Calculated properties

DFT-PBEsol run on L12 ScGa3, -2.25% equibiaxial strain in (111) finished: electrical resistivity at 300 K = 11.5 μΩ·cm
DFT-r2SCAN run on ScCoAl5 (P4/mmm, tetragonal) finished: electrical resistivity at 300 K = 10.8 μΩ·cm
DFT-r2SCAN run on LiPd2CuH (P4/mmm) finished: electrical resistivity at 300 K = 7.7 μΩ·cm
DFT-r2SCAN run on rocksalt scandium monosulfide finished: electrical resistivity at 300 K = 34.3 μΩ·cm; vs experiment: resistivity = 20 μΩ cm (300 K)